GaYb₂ (space group No. 62)
functional: r2SCAN meta-GGA
magnetization M: 0.0 μ_B/atom

La₅Mg (space group No. 155)
functional: r2SCAN meta-GGA
density: 5.72 g/cm3
energy of cohesion: 3.60 eV atom⁻¹

O₆PbRu₂Sn (space group No. 146)
functional: DFT-LDA
volume: 11 Å³ per atom

Sc2ZrNi4Si4 (space group Immm)
functional: DFT (PBE)
magnetization M: 0.0 μ_B/atom

Ir2RhAg (space group P3m1)
functional: r2SCAN meta-GGA
remark: without LO-TO splitting
highest Γ-point phonon frequency: 218 1/cm

alpha-Sn (space group Fd-3m)
functional: PET-OMat-S (machine-learned potential)
remark: without LO-TO splitting
highest Γ-point phonon frequency: 178 1/cm
measured: Sn (alpha (diamond cubic), Fd-3m): highest zone-centre phonon = 196.7 cm⁻¹ (film, 300 K, Raman mapping)

CdCl₂ (space group No. 166)
functional: HSE06@PBE
theoretical band gap: 4.7 eV
measured: band gap = 6.4 eV (single crystal, near-normal-incidence reflectance)

Rb4Au3H (space group Im-3m)
functional: r2SCAN+rVV10
density: 6.15 g/cm3
decomposition energy (negative if stable): 68 meV atom⁻¹
energy of cohesion: 2.33 eV atom⁻¹

BiSbTe₃ (space group No. 10), sheet, 1 layer
functional: PET-OMat-S+D3(BJ) (machine-learned potential)
energy of cleavage: 0.4 J/m^2

F₆RuV (space group No. 2)
functional: r2SCAN+U
volume: 12 Å³ per atom

Pd₂SbSn₃ (space group No. 160)
functional: r2SCAN meta-GGA
volume: 23 Å³ per atom

Nb3In (space group Pm-3n)
functional: DFT (PBE)
density: 8.66 g/cm3
decomposition energy (negative if stable): 22 meV atom⁻¹
energy of cohesion: 5.80 eV atom⁻¹
density of states at the Fermi level: 1.77 per eV per atom